Calculated properties

* TiSnF6 (space group P1), (1-11) surface: DFT (r2SCAN) (remark: may be polar) surface energy 0.39 J/m²
* MnFePtCo (space group Imm2), -3.6% uniaxial strain along [100], other dimensions held: DFT (LDA) calculated band gap 0.00 eV
* (101) ordered CdSn0.5Si0.5As2 surface (space group I-4), top layer Cd, then As and Sn, from the bulk band edges: hybrid DFT (HSE06) surface ionization energy 5.08 eV
* Cu11Ga (space group Cmmm): DFT (r2SCAN) elastic constant (C11) 193 GPa, elastic constant (C12) 140 GPa, elastic constant (C13) 141 GPa, elastic constant (C22) 191 GPa, elastic constant (C23) 143 GPa, elastic constant (C33) 190 GPa
* chalcopyrite AgAlTe2, vacancy on the Te sublattice: DD-RSH-CAM transition level above valence band (+2/0) 0.64 eV, transition level below conduction band (+2/0) 1.85 eV, transition level above valence band (0/-1) 1.26 eV, transition level below conduction band (0/-1) 1.23 eV, transition level above valence band (-1/-2) 1.77 eV, transition level below conduction band (-1/-2) 0.73 eV
* Mg3TeO6 (space group C2/c): DFT (r2SCAN) density 4.28 g/cm³, energy above competing phases 44 meV/atom, cohesive energy 4.74 eV/atom [expt.: Mg3TeO6 (R-3): density = 4.45 g/cm³ (single crystal, X-ray density, X-ray diffraction)]
* P4/nmm HfSiS(001) on R3m GeTe(11-20): r2SCAN+rVV10 shortest distance across 3.12 Å, interface dipole 0.117 eV
* Ti0.733Zr0.267C (space group Fm-3m), random alloy: DFT (r2SCAN) mixing energy 64.1 meV/atom, interaction parameter 0.655 eV per shared site, density 5.41 g/cm³, volume above Vegard's law 0.9 %
* ordered Mg0.75Hg0.25Se (space group Pmn21): DFT (r2SCAN) (remark: signs depend on the cell's orientation) second-harmonic coefficient (d33) 16.1 pm/V, second-harmonic coefficient (d31) -7.98 pm/V, second-harmonic coefficient (d32) -7.39 pm/V
* RbZn2(BO3)Br2 (space group R32): DFT (r2SCAN) refractive indices for light polarised (across c) 1.584, refractive indices for light polarised (along c) 1.619
* ordered Ba0.5Sr0.5CdBiH (space group P4mm), 1 + 1 superlattice: hybrid DFT (HSE06) (remark: doubtful) extinction coefficient at 589 nm 0.624
* CsYBe2Cl8 (space group R-3): r2SCAN+rVV10 hole mass (in the ab plane) 5.7 m_e
* La4Ti3O8S4 (space group C2): r2SCAN + SOC valence spin splitting 13 meV, valence spin splitting coefficient α 0.12 eV Å, conduction spin splitting 0.00 meV
* Li2SrGeS4 (space group I-42m), Li on Sr's site: r2SCAN with HSE06 band edges zero phonon line (electron capture at charge 0) 2.78 eV, relaxation energy (electron capture at charge 0) 0.62 eV, mean phonon energy (electron capture at charge 0) 34 meV, lower bound on the Huang Rhys factor (electron capture at charge 0) 18.2, classical barrier to nonradiative capture (electron capture at charge 0) 1.87 eV, emission peak if radiative (electron capture at charge 0) 2.16 eV
* Ca2LaRhO6 (space group P21/c): DFT (r2SCAN) bulk modulus 124 GPa
* BaFe2(P2O7)2 (space group C2/c), at 300 K: r2SCAN+U frequency below which heat is carried (50%) 66 cm-1, frequency below which heat is carried (90%) 256 cm-1
* Lu2Te3 (space group Fddd): r2SCAN+rVV10 hole mass (along a) 0.43 m_e, hole mass (along b) 0.43 m_e, hole mass (along c) 0.44 m_e
* Sc3Pd (space group Immm): DFT (r2SCAN) resistivity times mean free path along worst axis 13.4 ×10⁻¹⁶ Ω m²
* Mg3Ag (space group P63cm): DFT (r2SCAN) formation energy -0.13 eV per atom
* Ba3Zr2SnO9 (space group P-3m1): TASK calculated band gap 5.14 eV
* LiYPtSn (space group F-43m): vdW-DF-cx lowest optical phonon at the zone centre (negative if imaginary) 121.9 cm⁻¹
* Nb2Te2S (space group P21/m): r2SCAN+rVV10 formation energy -0.80 eV per atom
* TiRu5Ga4 (space group P4/mmm): DFT (r2SCAN) bulk modulus 226 GPa
* ordered BaZr0.5Ti0.5O3 (space group C2/m), on the lattice of Sr2ZrTiO6: DFT (r2SCAN) calculated band gap 2.96 eV [expt.: unstrained BaZr0.5Ti0.5O3 (alloy, Pm-3m): band gap = 3.3 eV (diffuse reflectance)]
* ZnTa2O6 (space group Imm2): DFT (r2SCAN) elastic constant (C11) 406 GPa, elastic constant (C12) 48.8 GPa, elastic constant (C13) 177 GPa, elastic constant (C22) 417 GPa, elastic constant (C23) 82.4 GPa, elastic constant (C33) 296 GPa
* Al2Te3 (space group I41md): DFT (r2SCAN) bulk modulus 21 GPa
* Hg2Mo2TeO9 (space group P21/c): hybrid DFT (HSE06) calculated band gap 2.93 eV
* TaPd8 (space group I4/mmm): DFT (r2SCAN) states at Fermi level with spin-orbit coupling 0.61 per eV per atom
* Li3Ta2NbCo3Al3 (space group Imm2): hybrid DFT (HSE06) volume 12.7 Å³ per atom
* Ti5Os2O2 (space group I4/mmm): DFT (r2SCAN) largest atomic moment 0.63 μB, magnetisation 0.00 T, size of the spin polarisation at Fermi level 0.00 %, lead of parallel spins over the best other order -29.9 meV per magnetic atom
* Ga4Se3Te3 (space group Cm): HSE06+D3 calculated smallest direct gap 1.236 eV
* Ca4Zn3Cu3Al2 (space group Pm): OFR2 (remark: doubtful: it includes the strain energy of another functional's geometry) energy of mixing from Ca2Zn3Al and Ca2Cu3Al in the P63/mmc structure -1.443 meV/atom